Computed values

Calculations on K$_{2}$SrGaBr$_{5}$ [Cmc2$_{1}$] with r²SCAN+rVV10 yield an atomic volume of 35.1 Å³/atom. Calculations on CsI$_{2}$ [I4/mmm] with r²SCAN+rVV10 yield an atomic volume of 51.8 Å³/atom. With r²SCAN+U, we obtain for Cs2Fe(SO4)2·6H2O [P21/c] an atomic volume of 11.8 Å³/atom. In experiments on Cs2Fe(SO4)2·6H2O (P21/c), the volume is 11.87 Å³/atom (293 K, diffraction). Calculations on Sc$_{2}$Al [P6$_{3}$/mmc] with r²SCANh yield an atomic volume of 21.3 Å³/atom.